Formula & Space group & System & Method & Remark & Result & observed \\
\hline
ordered Hf0.875Ti0.125C & #166 & point defect W_Hf (site 2 of 4), substitution level 1/21 & SG4 & - & density of states within about 0.4 eV of the Fermi energy 0.180 states/eV per atom & - \\
Sb4O5Br2 & P21/c & holes & HSE06+SOC & - & Seebeck coefficient S at T = 600 K and doping concentration 1e+18 cm⁻³ 595 μV K⁻¹; Seebeck coefficient S at T = 600 K and doping concentration 1e+19 cm⁻³ 400 μV K⁻¹; Seebeck coefficient S at T = 600 K and doping concentration 1e+20 cm⁻³ 227 μV K⁻¹; Seebeck coefficient S at T = 600 K and doping concentration 1e+21 cm⁻³ 103 μV K⁻¹ & - \\
Al4N3P & #156 & under 3 GPa & r2SCAN meta-GGA & - & cell length a 3.251 angstrom; length of lattice vector c 10.70 angstrom; crystallographic density D_x 3.066 g/cc; avg. NN distance r_NN 1.934 angstrom; minimum first-shell coordination distance d_min of Al 1.885 angstrom; distance from Al to its farthest first-shell neighbor 1.949 angstrom & - \\
BaZrF6 & P21/c & electrons & HSE06+SOC & The electrons are so heavy that they may hop rather than move in bands, which the calculation assumes & peak relaxation-time-normalized power factor at 300 K 5.3 ×10¹⁰ W/(m K² s); peak relaxation-time-normalized power factor at 600 K 6.0 ×10¹⁰ W/(m K² s); peak relaxation-time-normalized power factor at 900 K 5.5 ×10¹⁰ W/(m K² s) & - \\
Ni3Zn3Si & #166 & - & HSE06 hybrid DFT & - & bulk modulus K 143 GPa & - \\
Ba5Sr2Au & #36 & - & r2SCAN meta-GGA & - & average Ba Bader charge 0.26 e; average Sr Bader charge 0.43 e; average Au Bader charge -2.10 e & - \\
ZnSnSCl2 & #63 & uniaxially strained by +1.6% along [001] & HSE06 hybrid DFT & - & calculated bandgap 3.1 eV & - \\
Mg2Ti3Fe2 & I4/mmm & - & r2SCAN meta-GGA & the magnetic order is undecided & net magnetic moment μ 0.1 μ_B/atom & - \\
SrCaMnTiO6 & #28 & - & HSE06 hybrid DFT & - & calculated bandgap 2.0 eV & - \\
RbNpO3 & Pm-3m & - & HSE06 hybrid DFT & - & calculated bandgap 1.6 eV & - \\
Sr3MoO6 & R-3 & - & r2SCAN meta-GGA & - & separation between the self-trapped electron level and the bottom of the conduction band 1.41 eV; energy gain on self-trapping of an excess electron 0.57 eV; depth of the small electron polaron state localised on molybdenum 1.41 eV & - \\
B19 VPt & - & - & mBEEF & - & density of states within about 0.2 eV of the Fermi energy 0.937 states/eV per atom; mean Fermi velocity ⟨v_F⟩ 3.368 10⁵ m/s & - \\
Rb2GeOSeS & #12 & - & r2SCAN+rVV10 & - & m_h* along b 2.0 m₀; m_h* (18° from c) 4.1 m₀; m* of holes at 18° from the normal to (100) 9.2 m₀ & - \\
Rb2GeAs2 & Ibam & - & r2SCAN meta-GGA & - & conduction-band effective mass 1.02 m₀ & - \\
Cu2ZnSnS4 & I-4 & - & r2SCAN meta-GGA & - & maximum phonon wavenumber 358 cm-1; frequency of the uppermost LO branch as q → 0 358 cm-1; ⟨ω_ph⟩ 198 cm-1; θ_D (from mean phonon frequency) 379 K; maximum phonon gap 69 cm-1; phonon zero-point energy E_ZP 36.8 meV per atom & Debye temperature = 302 K (single crystal, calorimetric, heat capacity below 7 K) \\
Ho2PdGe6 & #38 & - & r2SCAN meta-GGA & - & real dielectric function ε_1(633 nm) -2.8; imaginary permittivity ε″ at 633 nm 23 & - \\
NiRhF4 & #2 & - & r2SCAN+U & - & hole band mass in a direction inclined at 4° to [100] 14 m₀ & - \\
SnTeH2 & #166 & - & r2SCAN+rVV10 & - & lowest optical phonon frequency at Γ (imaginary shown as negative) -435.3 cm-1 & - \\
CsMo2O3(PO4)2 & #14 & - & r2SCAN+U & - & per-atom electron population of the occupied Cs(5p) states 6.0; Cs 5p-band center vs. VBM (occupied states) -6.85 eV; per-atom electron population of the occupied Mo(4d) states 3.4; Mo 4d-band center vs. VBM (occupied states) -4.97 eV; per-atom electron population of the occupied P(3p) states 1.0; P 3p-band center vs. VBM (occupied states) -6.26 eV & - \\
Ga3N2As & #146 & under 1.5 GPa & r2SCAN meta-GGA & - & relative change in volume ΔV/V_0 -1.196 % & - \\
I4/mmm Gd2BiO2(001) on a Fm-3m ZrO2(110) substrate & - & - & r2SCAN+rVV10 & this method failed a lab check: work of separation & interfacial work of separation 1.49 J/m^2 & - \\
dilithium cyanamide & #139 & electrons as charge carriers & r2SCAN+SOC & - & Seebeck coefficient S at T = 900 K and doping concentration 1e+18 cm⁻³ -645 μV K⁻¹; Seebeck coefficient S at T = 900 K and doping concentration 1e+19 cm⁻³ -447 μV K⁻¹; Seebeck coefficient S at T = 900 K and doping concentration 1e+20 cm⁻³ -256 μV K⁻¹; Seebeck coefficient S at T = 900 K and doping concentration 1e+21 cm⁻³ -96 μV K⁻¹ & - \\
Ca3Ru2Ga9 & Immm & - & r2SCAN meta-GGA & - & mean atomic volume 18 Å^3/atom & - \\
Cu6SnMoSe4S4 & #44 & - & HSE06 hybrid DFT & - & formation energy per atom -0.5 eV/atom & - \\